First-principles data

Within DFT-PBEsol, Hf2VGe2 (No. 127) is found to have an elastic stiffness c33 of 248.6 GPa, an elastic stiffness c44 of 128.0 GPa, a polycrystalline Poisson's ratio ν (Hill average) of 0.241, a longitudinal wave velocity of the polycrystalline aggregate of 5.164 km/s, a S-wave velocity of the polycrystalline material of 3.018 km/s and a θ_D from elastic constants of 388.8 K.
Zr3W3Ge2Si (P-62m) was studied in DFT-PBEsol, where its elastic stiffness c33 equals 253.1 GPa, its elastic stiffness c44 equals 120.2 GPa, its polycrystalline Poisson's ratio ν (Hill average) equals 0.297, its longitudinal wave velocity of the polycrystalline aggregate equals 5.357 km/s, its S-wave velocity of the polycrystalline material equals 2.879 km/s and its θ_D from elastic constants equals 373.7 K.
Within rev-vdW-DF2, dhcp lanthanum is found to have an elastic stiffness c33 of 58.3 GPa, an elastic stiffness c44 of 15.5 GPa and an elastic stiffness c66 of 16.8 GPa.
ScPt2Zn3 (P6/mmm) was studied in HISS, where its elastic stiffness c33 equals 296.6 GPa, its elastic stiffness c44 equals 44.63 GPa, its polycrystalline Poisson's ratio ν (Hill average) equals 0.343, its longitudinal wave velocity of the polycrystalline aggregate equals 4.430 km/s, its S-wave velocity of the polycrystalline material equals 2.166 km/s and its θ_D from elastic constants equals 286.2 K.
In the lab, HgIn2Te4 (I-42m) shows a C33 of 44.7 GPa (defect stannite, single crystal, 77 K, ultrasonic), a C44 of 21.4 GPa (defect stannite, single crystal, ultrasonic pulse superposition) and a C66 of 24.1 GPa (defect stannite, single crystal, ultrasonic pulse superposition). HgIn2Te4 (I-42m) was studied in revPBE, where its elastic stiffness c33 equals 25.5 GPa, its elastic stiffness c44 equals 13.0 GPa and its elastic stiffness c66 equals 19.4 GPa.
dicalcium cuprate (Ca2CuO3) (No. 71) was studied in r2SCAN0, where its elastic stiffness c33 equals 288 GPa, its elastic stiffness c44 equals 126 GPa and its elastic stiffness c66 equals 45.3 GPa.
Within OFR2, chalcopyrite zinc tin arsenide (No. 122) is found to have an elastic stiffness c33 of 91.9 GPa, an elastic stiffness c44 of 45.8 GPa and an elastic stiffness c66 of 45.7 GPa.
Within DFT-PBEsol, Ni2CoAl4 (No. 166) is found to have an elastic stiffness c33 of 156.7 GPa, an elastic stiffness c44 of 42.67 GPa, a polycrystalline Poisson's ratio ν (Hill average) of 0.397, a longitudinal wave velocity of the polycrystalline aggregate of 5.924 km/s, a S-wave velocity of the polycrystalline material of 2.445 km/s and a θ_D from elastic constants of 339.2 K.
When YS (Fm-3m) is measured, the C44 is 30 GPa. rock-salt yttrium monosulfide was studied in revTPSS, where its elastic stiffness c33 equals 250 GPa, its elastic stiffness c44 equals 22.8 GPa and its elastic stiffness c66 equals 22.8 GPa.
Ti2V3Pd (R-3m) was studied in DFT-PBEsol, where its elastic stiffness c33 equals 318.9 GPa, its elastic stiffness c44 equals 77.99 GPa, its polycrystalline Poisson's ratio ν (Hill average) equals 0.313, its longitudinal wave velocity of the polycrystalline aggregate equals 6.419 km/s, its S-wave velocity of the polycrystalline material equals 3.347 km/s and its θ_D from elastic constants equals 456.4 K.
Sc4Ir2Au (No. 166) was studied in DFT-PBEsol, where its elastic stiffness c33 equals 187.9 GPa, its elastic stiffness c44 equals 57.99 GPa, its polycrystalline Poisson's ratio ν (Hill average) equals 0.333, its longitudinal wave velocity of the polycrystalline aggregate equals 4.489 km/s, its S-wave velocity of the polycrystalline material equals 2.246 km/s and its θ_D from elastic constants equals 282.1 K.
Within DFT-PBEsol, W6AgSe8 (No. 148) (in the Cr6AgSe8 lattice) is found to have an elastic stiffness c33 of 393.0 GPa, an elastic stiffness c44 of 48.25 GPa, a polycrystalline Poisson's ratio ν (Hill average) of 0.384, a longitudinal wave velocity of the polycrystalline aggregate of 4.482 km/s, a S-wave velocity of the polycrystalline material of 1.943 km/s and a θ_D from elastic constants of 252.9 K.
Experimentally, TmPO4 (I41/amd) has a C44 of 67 GPa (zircon, earlier measurement) and a C66 of 16 GPa (zircon, earlier measurement). thulium phosphate (TmPO4) (No. 141) was studied in optB86b-vdW, where its elastic stiffness c33 equals 381 GPa, its elastic stiffness c44 equals 82.8 GPa and its elastic stiffness c66 equals 20.8 GPa.
Within rVV10, HgSbP (No. 8) (remark: doubtful: it relaxed to a cell whose proportions differ from the given one's by over 8%) is found to have an elastic stiffness c33 of 15.13 GPa, an elastic stiffness c44 of 6.11 GPa, a polycrystalline Poisson's ratio ν (Hill average) of 0.304, a longitudinal wave velocity of the polycrystalline aggregate of 2.251 km/s, a S-wave velocity of the polycrystalline material of 1.195 km/s and a θ_D from elastic constants of 129.0 K.
In the lab, Al (Fm-3m) shows a C44 of 28 GPa (fcc, single crystal, 298 K). Al (Fm-3m) was studied in r2SCANh, where its elastic stiffness c33 equals 153 GPa, its elastic stiffness c44 equals 46.9 GPa and its elastic stiffness c66 equals 46.9 GPa.
NbAgGe2 (No. 129) was studied in DFT-PBEsol, where its elastic stiffness c33 equals 207.8 GPa, its elastic stiffness c44 equals 61.19 GPa, its polycrystalline Poisson's ratio ν (Hill average) equals 0.303, its longitudinal wave velocity of the polycrystalline aggregate equals 5.128 km/s, its S-wave velocity of the polycrystalline material equals 2.727 km/s and its θ_D from elastic constants equals 357.2 K.
GaAl3AsBi3 (No. 156) was studied in DFT (LDA), where its elastic stiffness c33 equals 110.5 GPa, its elastic stiffness c44 equals 22.19 GPa, its polycrystalline Poisson's ratio ν (Hill average) equals 0.276, its longitudinal wave velocity of the polycrystalline aggregate equals 3.740 km/s, its S-wave velocity of the polycrystalline material equals 2.081 km/s and its θ_D from elastic constants equals 225.6 K.
Mo2W5 (No. 166) was studied in DFT-PBEsol, where its elastic stiffness c33 equals 485.4 GPa, its elastic stiffness c44 equals 155.7 GPa, its polycrystalline Poisson's ratio ν (Hill average) equals 0.297, its longitudinal wave velocity of the polycrystalline aggregate equals 5.463 km/s, its S-wave velocity of the polycrystalline material equals 2.938 km/s and its θ_D from elastic constants equals 390.8 K.
Within DFT-PBEsol, kesterite copper cadmium germanium sulfide is found to have an elastic stiffness c33 of 105.1 GPa, an elastic stiffness c44 of 40.85 GPa, a highest Γ-point phonon frequency of the simulation cell of 350.8 1/cm, a polycrystalline Poisson's ratio ν (Hill average) of 0.334, a longitudinal wave velocity of the polycrystalline aggregate of 5.020 km/s and a S-wave velocity of the polycrystalline material of 2.504 km/s.
CaTi2In4 (No. 139) was studied in DFT-r2SCAN, where its elastic stiffness c33 equals 121.8 GPa, its elastic stiffness c44 equals 47.07 GPa, its polycrystalline Poisson's ratio ν (Hill average) equals 0.255, its longitudinal wave velocity of the polycrystalline aggregate equals 4.570 km/s, its S-wave velocity of the polycrystalline material equals 2.620 km/s and its θ_D from elastic constants equals 308.6 K.